Computed values

an estimate of Ce³⁺'s light (PBEsol ΔSCF and a learned potential's force constants) predicts that KGd(CO3)2 (C2/c, #15) has an estimated Stokes shift of Ce³⁺ of 0.27 eV and an estimated width of each of Ce³⁺'s two emission bands at 300 K of 222 meV.